Lu2WO3F6 in P3c1 by r2SCAN meta-GGA → magnetic moment per atom 0.0 μ_B/atom
Co2Ni2Si7Ge in Fmm2, No. 42, As substituting for Si (site 1 of 5), 1 out of 14 by DFT (PBE) → density of states N(E) averaged over approximately EF ± 0.4 eV 0.231 states/eV per atom
cubic BaF2 in Fm-3m by PET-OMAD-S (machine-learned potential) → V/N 19 Å³/atom [lab value: volume 19.86 Å³/atom (diffraction)]
TlAsF6 in R-3, No. 148 by HSE06 hybrid DFT → calculated lowest direct bandgap 6.37 eV
K3(NO2)2I in C2/m, No. 12 by r2SCAN meta-GGA → magnetic moment per atom 0.0 μ_B/atom
HfPtSi in F-43m, No. 216 by DFT (PBEsol) → low-frequency dielectric constant 19
Ti2TaNbCo8 in P3m1, No. 156 by DFT (PBE) → enthalpy of formation -0.3 eV per atom
CsLa3O5 in R3m by r2SCAN meta-GGA → crystallographic density Dx 6.12 g/cm^3, energy relative to competing phases 43 meV/atom, crystal binding energy relative to isolated atoms 6.21 eV per atom
HfSSe, 2D slab, two monolayers in the same orientation, sulfur above sulfur by PBE0@PBE → calculated smallest valence-to-conduction band gap at the same k-point 3.214 eV
altaite (PbTe) by DFT (PBEsol) → bulk modulus K 45 GPa [lab value: bulk modulus 40.85 GPa (rock salt, single crystal, from stiffness constants)]
W2Mo in P-3m1, No. 164 by PET-MAD-S 1.6 (machine-learned potential) → V/N 16 Å³/atom
HfZrN2I2 in R3m, No. 160, 2D slab, thickness of 2 layers by PBE+D3(BJ) (remark: doubtful) → E_vac − E_VBM 4.9 eV
Na3Fe3PtO8 in R-3m, No. 166 by PET-OMat-S (machine-learned potential) (remark: not the ground state) → frequency of the lowest Γ-point optical mode (negative values denote imaginary frequencies) 115.2 1/cm
CuAuI4 in P42/mcm, No. 132 by r2SCAN+rVV10 → crystallographic density Dx 5.63 g/cm^3, crystal binding energy relative to isolated atoms 2.31 eV per atom
ZnPtO3 in R-3, No. 148 by vdW-DF-cx → magnetic moment per atom 0.0 μ_B/atom
GeS2 in I-42d, No. 122, in the unit cell of GeSe2 by DFT-LDA (remark: doubtful: it relaxed to a cell whose proportions differ from the given one's by over 8%) → average electron effective mass 0.42 m_0